First-principles data

Q: What does HSE06 give for wurtzite-kesterite Ag2ZnSnS4?
A: The volume is 23.4 Å³/atom.

Q: What does PBEsol give for rhombohedral Hg4SrBiAs [#160] (1 + 1 superlattice)?
A: The volume is 26.7 Å³/atom.

Q: What does TM give for antiperovskite Mg3NBi?
A: The volume is 16.8 Å³/atom.

Q: What does PBEsol give for monoclinic AlGaTe3 [#9]?
A: The volume is 31.0 Å³/atom.

Task: estimate the rVV10 result for Hf2TaWS4Se4 [C2/m].
Answer: volume 22.3 Å³/atom

Task: estimate the PBEsol result for hcp Ni [P63/mmc] (-1% biaxial strain in the (10-10) plane).
Answer: volume 10.3 Å³/atom
Measurements on unstrained Ni (Fm-3m) find a volume of 10.94 Å³/atom (293 K, diffraction).

Task: estimate the r2SCAN result for HfZrNi4In2 [P-6m2].
Answer: volume 15.8 Å³/atom

Task: estimate the r²SCAN+rVV10 result for tetragonal RbNaBa5Sc4Sn4 [#107].
Answer: volume 40.4 Å³/atom

Task: estimate the vdW-DF result for rhombohedral Mg2AsH [#166].
Answer: volume 23.2 Å³/atom

Task: estimate the r²SCAN+U+rVV10 result for monoclinic Ag3MoBr2Cl6 [#12].
Answer: volume 24.1 Å³/atom

Q: What does r2SCAN give for cubic Ba2RhAuZn6 [#225]?
A: The volume is 23.6 Å³/atom.

Task: estimate the r2SCAN result for trigonal Nb5MoCN5 [#156].
Answer: volume 10.8 Å³/atom

Task: estimate the r²SCAN+rVV10 result for tetragonal Ra(OH)Cl·2H2O [#129].
Answer: volume 12.0 Å³/atom

Q: What does r2SCAN give for tetragonal Mg2Co5NiB2 [#127]?
A: The volume is 10.5 Å³/atom.

Task: estimate the MACE-MPA-0 (machine-learned potential) result for tetragonal Y3Au2Ga [#123] (-0.75% uniaxial strain along [100]).
Answer: volume 23.3 Å³/atom

Task: estimate the r2SCAN result for orthorhombic Ta6NiRu5 [#71].
Answer: volume 15.5 Å³/atom

Q: What does r2SCAN give for Nb2VMn3 [P4/mmm]?
A: The volume is 13.4 Å³/atom.

Task: estimate the r2SCAN result for tetragonal Cu2InBSe4 [#82].
Answer: volume 20.6 Å³/atom

Task: estimate the r2SCAN result for orthorhombic Sn2Ge5Si [#25].
Answer: volume 25.4 Å³/atom

Q: What does PBEsol give for orthorhombic LaSc3O6 [#44] (-0.5% biaxial strain in the (010) plane)?
A: The volume is 12.3 Å³/atom.

Q: What does vdW-DF2 give for orthorhombic Ag2SnPbTe4 [#42]?
A: The volume is 40.8 Å³/atom.

Q: What does r2SCAN give for orthorhombic Pb3O5 [#64]?
A: The volume is 15.2 Å³/atom.

Q: What does SevenNet-l3i5 (machine-learned potential) give for orthorhombic ZrGeO4 [#65] (-2.25% uniaxial strain along [100])?
A: The volume is 11.4 Å³/atom.
In the lab, unstrained ZrGeO4 (I41/a) shows a volume of 10.41 Å³/atom (diffraction).

Q: What does PBEsol give for Sn3Si4C2Ge5 [R3m]?
A: The volume is 20.6 Å³/atom.

Task: estimate the PBEsol result for SrLa2Te2F4 [I4/mmm] (+1% uniaxial strain along [001]).
Answer: volume 20.6 Å³/atom

Q: What does r2SCAN give for tetragonal Rh2AuSi [#123]?
A: The volume is 14.2 Å³/atom.

Task: estimate the r2SCAN result for orthorhombic SrCuSn3 [#63].
Answer: volume 26.1 Å³/atom

Task: estimate the r²SCAN+U+rVV10 result for rhombohedral Cr7SbO12 [#148].
Answer: volume 10.9 Å³/atom

Task: estimate the r²SCAN+rVV10 result for Pb2SeBr2 [R-3m] (-1.2% uniaxial strain along [1-100]).
Answer: volume 32.5 Å³/atom

Q: What does r2SCAN give for FeAu2CrS4 [P-3m1]?
A: The volume is 18.0 Å³/atom.

Task: estimate the r²SCAN+rVV10 result for triclinic C16H32N8O4PtS4 [#2].
Answer: volume 9.4 Å³/atom

Task: estimate the r2SCAN result for Mg2Pd3Pt3 [Pmmm].
Answer: volume 15.2 Å³/atom